{"formula": "CsN4Na3O12", "sg": "R32", "xc": "HSE06", "calculated smallest direct gap [eV]": 4.81, "calculated band-gap energy (incl. SOC) [eV]": 4.81}
{"formula": "Al3As4RbSn", "sg": "P3m1", "xc": "HSE06", "calculated smallest direct gap [eV]": 1.62}
{"formula": "AsCuK2", "sg": "Cmcm", "xc": "HSE06", "calculated smallest direct gap [eV]": 2.02}
{"formula": "magnesium orthostannate", "sg": "Pbam", "xc": "HSE06", "calculated smallest direct gap [eV]": 4.75, "calculated band-gap energy (incl. SOC) [eV]": 4.70, "calculated E_g^dir (with SOC) [eV]": 4.75}
{"formula": "LaNiSb", "sg": "F-43m", "xc": "HSE06", "calculated smallest direct gap [eV]": 1.45}
{"formula": "Li4Mn3O7", "sg": "P-1", "xc": "r2SCAN+U", "calculated smallest direct gap [eV]": 1.62}
{"formula": "InVTe3", "sg": "R-3m", "xc": "HSE06+D3", "calculated smallest direct gap [eV]": 0.90, "D_calc [g/cm^3]": 6.04}
{"formula": "Zn4MnTe4S", "sg": "I-4", "xc": "HSE06", "calculated smallest direct gap [eV]": 2.52}
{"formula": "C12H12ClCuN5O6", "sg": "P-1", "xc": "HSE06", "calculated smallest direct gap [eV]": 3.78}
{"formula": "Ba2BiNbO6", "sg": "C2/m", "xc": "HSE06", "calculated smallest direct gap [eV]": 3.15, "calculated band-gap energy (incl. SOC) [eV]": 2.66, "calculated E_g^dir (with SOC) [eV]": 2.72, "experimental value": "Ba2BiNbO6 (double perovskite, R-3): smallest direct gap = 3.24 eV (film, UV-vis transmission and reflection), band gap = 2.8 eV (film, 300 K, UV-vis-NIR absorption)"}
{"formula": "In10S14Sn", "sg": "Pm", "xc": "HSE06", "calculated smallest direct gap [eV]": 1.85, "calculated band-gap energy (incl. SOC) [eV]": 1.66, "calculated E_g^dir (with SOC) [eV]": 1.84}
{"formula": "H2KNaS2", "sg": "C2/m", "xc": "r2SCAN+rVV10", "calculated smallest direct gap [eV]": 3.74}
{"formula": "Ho7PtI12", "sg": "R-3", "xc": "HSE06", "remark": "4f levels left out", "calculated smallest direct gap [eV]": 0.55, "calculated band-gap energy (incl. SOC) [eV]": 0.47}
{"formula": "PtGeTe", "sg": "P213", "xc": "HSE06", "calculated smallest direct gap [eV]": 0.89}
{"formula": "Np2S6Tl3Zr", "sg": "C2/m", "xc": "HSE06", "calculated smallest direct gap [eV]": 0.37}
{"formula": "O6SZn7", "sg": "C2", "xc": "r2SCAN", "calculated smallest direct gap [eV]": 1.28}
{"formula": "C7H13CoN6", "sg": "P2_1/m", "xc": "HSE06", "calculated smallest direct gap [eV]": 6.03, "calculated band-gap energy (incl. SOC) [eV]": 6.02}
{"formula": "Cu3K3S7Th2", "sg": "Cmcm", "xc": "HSEsol", "calculated smallest direct gap [eV]": 2.31, "experimental value": "optical gap = 2.49 eV (at an unstated temperature, by optical spectroscopy)"}
{"formula": "CoCu2F6", "sg": "C2/m", "xc": "HSE06", "calculated smallest direct gap [eV]": 4.22}
{"formula": "CaCl6K2Mn", "sg": "R-3", "xc": "HSE06", "calculated smallest direct gap [eV]": 5.80}
{"formula": "O6PoZn3", "sg": "R3", "xc": "HSE06", "calculated smallest direct gap [eV]": 1.63}
{"formula": "Pb2Mn3O8", "sg": "C2/m", "xc": "HSE06", "calculated smallest direct gap [eV]": 2.26, "calculated band-gap energy (incl. SOC) [eV]": 2.04}
{"formula": "Cl6CrKZn", "sg": "P-31c", "xc": "HSE06", "calculated smallest direct gap [eV]": 4.20}
{"formula": "CsCl-type caesium iodide", "xc": "B3LYP", "calculated smallest direct gap [eV]": 4.95, "experimental value": "band gap = 6.3 eV (B2 (CsCl-type))"}